Calculated properties

compound	space group	system	method	remark	result	lab value
H2MnOCl2	Pnma	N substituting for O, 1 in 8	PBEsol	-	substitution energy 3.06 eV	-
BN	P6̄m2	-	LDA	-	calculated minimum direct band gap 4.313 eV	BN (hexagonal (layered), P63/mmc): smallest direct gap = 6.42 eV (film, 300 K, photocurrent excitation spectroscopy)
alpha-quartz SiO₂ (011̄1)	P3₂21	-	r2SCAN	-	E_surf 1.26 J/m²	SiO2 (quartz, P3121): mean surface energy = 0.78 J/m² (powder)
In₂ZnAg₂S₅	Cm	-	r2SCAN with spin–orbit coupling	The undoped crystal's own electrons and holes change the coefficient by 10 μV/K or more up to 10¹⁸ per cm³ at 600 K and up to 10¹⁹ at 900 K, and the second set's often at heavier doping and lower temperature too. Those values, of which some even have their sign reversed, hang on the gap, and on giving electrons and holes the same relaxation time. r2SCAN usually makes a gap too narrow. HSE06 gives these bands a gap of 1.25 eV	undoped conductivity σ divided by scattering time τ at 600 K 0.015 ×10¹⁸ per Ω m s; undoped conductivity σ divided by scattering time τ at 900 K 0.16 ×10¹⁸ per Ω m s	-
BaAlSi5O2N7	P1	-	r2SCAN	-	peak electromechanical coupling k² of the shear thickness mode 5.3 %; maximum effective transverse piezoelectric coefficient e31,f 1.30 C m⁻²; maximum piezoelectric energy-harvesting figure of merit (FOM) 13.3 GPa	-
PbCa₂F₈	C2/m	-	r2SCAN	-	heat of formation -3.26 eV/atom	-
Pd₉Nb₂Te	P4/mmm	-	r2SCAN	metallic, and in good metals electrons carry most of the heat	B/G 3.02; vl 4.64 km/s; transverse sound velocity 2.22 km/s; vm 2.50 km/s; θD 296 K; κ_min 0.80 W m-1 K-1	-
AlIn₂Ir₃	P4/mmm	-	r2SCAN+SOC	-	mean atomic volume 15.7 Å³/atom	-
W₃Se₄S₂	P6̄m2	-	r2SCAN+rVV10 and r2SCAN	-	average LO phonon energy 32 meV	-
Sr2CuNi3Sb4	C222	Pt substituting for Ni (5-fold site), 1 in 9	LDA	-	electronic density of states near the Fermi level (within about 0.4 eV) 0.484 states/eV per atom	-
NbAgRb₂S₄	Fddd	valence-band holes	r2SCAN with spin–orbit coupling	-	S at carrier concentration 1e+18 cm⁻³ and T = 600 K 736 uV/K; S at carrier concentration 1e+19 cm⁻³ and T = 600 K 538 uV/K; S at carrier concentration 1e+20 cm⁻³ and T = 600 K 341 uV/K; S at carrier concentration 1e+21 cm⁻³ and T = 600 K 157 uV/K	-
PdCa₃	Pnma	-	r2SCAN	-	Drude plasma energy ħΩ_p 2.66 eV; root-mean-square Fermi velocity 3.84 ×10⁵ m/s; ρ0λ product 28.6 ×10⁻¹⁶ Ω m²; minimum plasma frequency 2.34 eV; highest plasma frequency ωp in any direction 2.85 eV; electrical resistivity times electron mean free path (ρ·λ) for transport along the best axis 25.0 ×10⁻¹⁶ Ω m²	-
GeRu₂O₅	Pmn2₁	-	r2SCAN	the magnetic order is undecided	total magnetic moment per atom 0.05 μB per atom	-
Y₂LaP₃	Immm	-	r2SCAN	-	mean atomic volume 24.6 Å³/atom	-
glassy 24.2Al₂O₃-39.8HfO₂-36ZrO₂ (mol%)	-	-	r2SCAN with HSE06's shift	a learned potential made the glass	calculated optical band gap Eg from the Tauc plot 5.434 eV; n (λ = 633 nm) 1.971	-
HfTiTa2B4	Pmm2	-	r2SCAN	-	modulus of the titanium nuclear quadrupole coupling e²Qq/h 11.2 MHz; highest Ti NQR frequency 2.39 MHz	-